N2 Sr1 Zr1 (space group P4/nmm) | r²SCAN | volume: 17.0 Å³ per atom
Zn(OH)2 (space group Pna21) | r²SCAN+rVV10 | volume: 8.4 Å³ per atom; vs measured: Zn(OH)2 (P212121): volume 10.72 Å³/atom (298 K, diffraction)
C8 Cs1 P1 (space group P$\bar{1}$) | r²SCAN+rVV10 | volume: 14.3 Å³ per atom
Cu3 Fe5 S8 (space group Pmc2$_1$) | r²SCAN | volume: 18.3 Å³ per atom
B4 Mg1 Mo1 (space group P6/mmm) | r²SCAN | volume: 9.1 Å³ per atom
ditantalum boride (Ta$_2$B) (space group P$\bar{3}$m1) | r²SCAN | volume: 14.5 Å³ per atom; vs measured: Ta2B (I4/mcm): volume 13.56 Å³/atom (diffraction)
Al3 O12 Sc5 (space group Ia$\bar{3}$d) | r²SCAN | volume: 10.8 Å³ per atom
Heusler ZrNi$_2$In | DFT-LDA | volume: 14.7 Å³ per atom
Fe12 P7 Sc2 (space group Pm) | r²SCAN | volume: 12.1 Å³ per atom
osbornite (titanium nitride), P = 5 GPa | GGA-PBEsol | volume: 9.1 Å³ per atom; vs measured: TiN (Fm-3m) at ambient pressure: volume 9.51 Å³/atom (diffraction)
As1 Ca2 I1 (space group R$\bar{3}$m) | GGA-PBEsol | volume: 29.9 Å³ per atom; vs measured: volume 31.10 Å³/atom (diffraction)
zinc-blende CdS (space group F-43m), -3.6% biaxial strain in the (001) plane | PET-MAD-S 1.6 (machine-learned potential) | volume: 24.8 Å³ per atom; vs measured: unstrained CdS (F-43m): volume 24.81 Å³/atom (diffraction)